Q: What does r2SCAN+U give for MnPdO4 (space group Cmmm)?
A: The volume is 9.9 Å³ per atom.

Q: What does r2SCAN+rVV10 give for CuMnOSe (space group Pmmn)?
A: The volume is 14.7 Å³ per atom.

Q: What does r2SCAN+D3(BJ) give for C7H3F2N (space group P21/m) (P = 1.5 GPa)?
A: The volume is 10.3 Å³ per atom.
Experimentally, C7H3F2N (P21/m) at ambient pressure has a volume of 11.80 Å³/atom (172 K, diffraction).

Q: What does r²SCAN give for LaScNb2Si2 (space group Ima2)?
A: The volume is 21.1 Å³ per atom.

Task: estimate the PET-OMat-S (machine-learned potential) result for LaPd4Al3 (space group C2/m) (-2% (0001) biaxial strain).
Answer: volume 17.6 Å³ per atom

Q: What does DFT-LDA give for double perovskite Sr2AlTaO6 (space group Fm-3m) (at 8 GPa)?
A: The volume is 11.0 Å³ per atom.

Task: estimate the HSE result for ordered Sr1.5Ca1.5Sn5 (space group C2).
Answer: volume 30.2 Å³ per atom

Task: estimate the r²SCAN result for Ru4RhAl5 (space group P4/mmm).
Answer: volume 13.2 Å³ per atom

Q: What does HSE give for CsAuMgTe2 (space group Cmme) (+1.5% (010) biaxial strain)?
A: The volume is 37.7 Å³ per atom.

Q: What does r²SCAN give for Ag4Zn (space group I4/m)?
A: The volume is 16.6 Å³ per atom.

Task: estimate the optB88-vdW result for Zn3IrSn8 (space group Pm-3m).
Answer: volume 24.9 Å³ per atom

Q: What does r2SCAN+U give for K2Mn3(HPO3)4 (space group R-3m)?
A: The volume is 12.1 Å³ per atom.
Experimentally, it has a volume of 12.15 Å³/atom (293 K, diffraction).